Calculated properties

Task: estimate the r2SCAN meta-GGA result for BiI3-type ferric chloride.
Answer: density 2.76 g/cm³, energy above competing phases -71 meV/atom and cohesive energy 3.23 eV/atom
In the lab, it shows a density of 2.9 g/cm³ (molysite, measured specific gravity) and a cohesive energy of 1180.8 kJ/mol, or 3.0595 eV per atom (298.15 K, atomisation enthalpy at 298 K).

Q: What does HSE06 hybrid DFT give for Nb2Pt3Se8 [Pbam]?
A: The net magnetic moment is 0.0 μB per atom.

Q: What does r²SCAN with spin-orbit coupling give for half-Heusler TiPdSn [F-43m] (temperature: 300, doping: 20)?
A: The conductivity mass with 10²⁰ electrons per cm³ at 300 K is 1.07 mₑ, the peak power factor with electrons at 300 K for 10 fs is 13.3 μW/(cm K²), the peak power factor with electrons at 300 K for 10 fs along the best axis is 13.3 μW/(cm K²), the conductivity mass with 10²⁰ holes per cm³ at 300 K is 1.51 mₑ, the peak power factor with holes at 300 K for 10 fs is 16.3 μW/(cm K²) and the peak power factor with holes at 300 K for 10 fs along the best axis is 16.3 μW/(cm K²).

Q: What does DFT (PBEsol) give for SrSnP [P4/nmm]?
A: The density of states within about 0.2 eV of the Fermi level is 0.266 states/eV per atom.

Task: estimate the DFT (PBEsol) result for layered LiTiO2 [R-3m] (wavelength: 633, thickness: 10).
Answer: least plasma energy over polarisations 1.27 eV, width of the clear window above the lowest plasmon 1.56 eV, reflectance at 633 nm 56 %, plasmonic quality −ε1/ε2 at 633 nm 0.00, lightness L* 63 and redness a* 23

Task: estimate the r²SCAN+rVV10 result for KGe3TaO9 [P-6c2].
Answer: formation energy -2.2 eV per atom

Task: estimate the r2SCAN meta-GGA result for cesium hexafluorotantalate [Fm-3m].
Answer: bulk modulus 11 GPa

Task: estimate the DFT (PBEsol) result for Sr3SnTe4 [Pm-3m].
Answer: birefringence (extraordinary less ordinary index) 0.000

Task: estimate the r2SCAN meta-GGA result for Cs2Li2GeO4 [P-1].
Answer: density 4.59 g/cm³, energy above competing phases -23 meV/atom and cohesive energy 4.17 eV/atom

Q: What does G0W0 from r²SCAN give for Cs2TeSeS [Cc] (start: r²SCAN)?
A: The least direct gap by G0W0 from r2SCAN is 2.40 eV and the excess of the least direct gap over the band gap by G0W0 from r2SCAN is 0.00 eV.

Task: estimate the r2SCAN meta-GGA result for Cd2IBr [P3m1].
Answer: net magnetic moment 0.0 μB per atom

Q: What does PET-MAD give for NbBO4 [I41/amd]?
A: The rise of pressure for each kelvin at fixed volume and 300 K by a learned potential is 3.06 MPa/K.

Q: What does r²SCAN+rVV10 give for SrGaCl3 [R3c]?
A: The volume is 31 Å³ per atom.

Task: estimate the r2SCAN meta-GGA result for Li2Hf3Os2In2 [I4/mmm].
Answer: net magnetic moment 0.0 μB per atom

Task: estimate the r2SCAN meta-GGA result for HfTa10O25 [P-4m2] (wavelength: 633, thickness: 10).
Answer: redness a* 29, yellowness b* 7, chroma C* 30, share of sunlight that a flat surface absorbs 67 %, transmittance of daylight through a film 10 nm thick 94 % and width of the hyperbolic range of photon energy 0.96 eV

Task: estimate the r²SCAN+rVV10 result for Li2CoRhO4 [R-3m].
Answer: highest vibration at Γ, without the longitudinal shift 628 cm⁻¹, frequency of the strongest infrared line 503 cm⁻¹, share of the strongest infrared line in the strength of all 57 %, strength of the strongest infrared line 2923 km/mol per formula unit and strength per volume of all the infrared lines 75.01 km/mol per Å³

Task: estimate the PBE+U result for Tl2FeNiO4 [C2/c].
Answer: lattice constant a 9.436 Å, lattice constant b 9.557 Å, lattice constant c 6.648 Å and β of the conventional cell 133.4 °

Q: What does HSEsol give for Cs2NaBiCl6 [Fm-3m]?
A: The calculated band gap is 4.6 eV.
In experiments on it, the optical gap is 3.42 eV (UV-vis absorption).

Task: estimate the DFT (PBEsol) result for Cu3GaSe4 [P-4m2].
Answer: density 5.81 g/cm³ and states at Fermi level 0.49 per eV per atom

Task: estimate the DFT (PBEsol) result for AlPb3 [Pm-3m].
Answer: volume 28 Å³ per atom

Q: What does r²SCAN+rVV10 give for IrTe6I3 [R-3c]?
A: The formation energy is -0.2 eV per atom.

Q: What does DFT (PBEsol) give for zinc-blende ZnS (+1% biaxial strain in the (001) plane)?
A: The calculated smallest direct gap is 2.010 eV.
Experiment gives unstrained ZnS (sphalerite, F-43m) a band gap of 3.7 eV (0 K).

Task: estimate the DFT (PBEsol) result for LaSbF8 [Cccm].
Answer: density 3.36 g/cm³

Task: estimate the r²SCAN+D4 result for CuTaS3 [Pnma].
Answer: density 5.52 g/cm³ and energy above competing phases 46 meV/atom

Q: What does DFT (PBE) give for Ba2CoWO6 [Fm-3m]?
A: The largest atomic moment is 2.51 μB, the magnetisation is 0.00 T and the lead of parallel spins over the best other order is -13 meV per magnetic atom.
As measured, it has an ordered moment of 2 μB (for Co, at 2 K, by neutron diffraction, on a powder) and a saturation moment per atom of 0.21 μB (in a saturating field, 1.6 K, pulsed-field magnetization).

Task: estimate the DFT (PBEsol) result for Pd2CuAu [P3m1].
Answer: resistivity times mean free path, ρλ (mean over directions) 8.685 10⁻¹⁶ Ω m², resistivity times mean free path, ρλ (in the basal plane) 7.184 10⁻¹⁶ Ω m², resistivity times mean free path, ρλ (along c) 14.92 10⁻¹⁶ Ω m², Poisson's ratio (Hill average) 0.367, longitudinal speed of sound in a polycrystal 4.376 km/s and transverse speed of sound in a polycrystal 2.006 km/s

Task: estimate the PBEsol+DMFT at 600 K, paramagnetic result for calcium chromite [Cmcm] (double counting: following, kelvin: 600).
Answer: gap of the paramagnet by DMFT 2.6 eV, paramagnet's largest lasting local moment along one axis by DMFT 2.9 μB and largest instantaneous local moment along one axis by DMFT 3.05 μB

Q: What does r²SCAN+rVV10 give for BaU2O7 [I41/amd]?
A: The calculated least direct gap is 2.37 eV.

Task: estimate the r²SCAN+U result for elpasolite-type K2LiFeF6 [Fm-3m].
Answer: share of the other modes' expansion at 300 K that stiffening modes cancel, by r2SCAN+U 0.0 %

Task: estimate the r²SCAN+rVV10 result for Hf2Zr3SnSb3 [Cmcm].
Answer: density 9.45 g/cm³, energy above competing phases 13 meV/atom, cohesive energy 5.49 eV/atom and states at Fermi level 0.56 per eV per atom

Q: What does PBEsol, for the best-conducting or the mean polarisation give for Mg4Al4Si3 [Immm] (wavelength: 300, thickness: 10)?
A: The energy of the lowest plasmon for the best-conducting or the mean polarisation is 14.47 eV.

Task: estimate the DFT (PBEsol) result for SnSiGe2O8 [P2].
Answer: mean electronic relative permittivity 4.361 and long-wavelength refractive index (mean over directions) 2.088